{"compound": "SnCdPb2S4", "space_group": "Pmm2, #25", "method": "PBEsol", "volume [A^3/atom]": 23.7}
{"compound": "C12H12N2Te2", "space_group": "P-1", "measured": "volume = 11.63 Å³/atom (93 K, diffraction)", "method": "r2SCAN+D3(BJ)", "volume [A^3/atom]": 11.3}
{"compound": "NiSiO3", "space_group": "R-3", "system": "-1.5% uniaxial strain along [0001]", "method": "r2SCAN", "volume [A^3/atom]": 8.6}
{"compound": "Pt4CoCuAl6", "space_group": "I4/mmm", "system": "-1% biaxial strain in the (001) plane", "method": "PET-OMAD-S (machine-learned potential)", "volume [A^3/atom]": 13.5}